Q: What does r2SCAN+rVV10 give for La1 Li1 S4 Si1 (Ama2, No. 40)?
A: The density is 3.30 g/cm³, the energy above competing phases is -20 meV/atom and the cohesive energy is 4.93 eV/atom.

Q: What does r2SCAN+rVV10 give for Cl3 K1 V1 (P6_3/mmc, No. 194)?
A: The density is 2.72 g/cm³, the energy above competing phases is -16 meV/atom and the cohesive energy is 3.96 eV/atom.

In the lab, Ba1 Cu2 O2 (I41/amd) shows a volume of 16.48 Å³/atom (diffraction).
Task: estimate the MACE-MPA-0 (machine-learned potential) result for Ba1 Cu2 O2 (I4/mmm, No. 139).
Answer: volume 14.4 Å³ per atom

Task: estimate the PET-OMat-S+D3(BJ) (machine-learned potential) result for a sheet of W2SSe3 (Pmc21) (1 layer).
Answer: cleavage energy 0.55 J/m²

Q: What does r2SCAN give for Fe1 I1 K2 O6 (R-3m, No. 166)?
A: The formation energy is -1.21 eV per atom.

Q: What does revPBE give for pyrolusite (MnO2) (+2% [001] uniaxial strain)?
A: The net magnetic moment is 0.00 μB per atom.

In experiments on ThSe2 (orthorhombic, Pnma), the density is 8.5 g/cm³ (298 K).
Q: What does r2SCAN give for ThSe2 (Fm-3m)?
A: The density is 7.59 g/cm³, the energy above competing phases is 18 meV/atom and the cohesive energy is 5.68 eV/atom.

Task: estimate the PBE result for Ag2 Au1 In1 (P-3m1, No. 164).
Answer: volume 19.3 Å³ per atom

Task: estimate the SevenNet-0 (machine-learned potential) result for B2 Hf1 Nb1 (R-3m, No. 166).
Answer: bulk modulus 234 GPa

Task: estimate the r2SCAN+U result for Na2NiMn4Cl13 (C2/m) (remark: the magnetic order is undecided).
Answer: largest atomic moment 4.41 μB, magnetisation 0.52 T and lead of parallel spins over the best other order 0.0 meV per magnetic atom

Q: What does r2SCAN+rVV10 give for CuC3NH4I (P-1)?
A: The exfoliation energy is 14.1 meV/Å², the depth of a free layer's highest filled level below the vacuum's is 4.50 eV, the net moment of a free layer is 0 μB per nm², the theoretical excess of a free layer's least direct gap over its band gap is 0.19 eV and the theoretical excess of a free layer's band gap over the crystal's is -0.12 eV.

Q: What does PBEsol give for ordered Ge0.25Si0.75 (P3m1, No. 156) (biaxial ε∥ = +1.6%, (0001) plane)?
A: The strain normal to the (0001) plane is -0.519 %.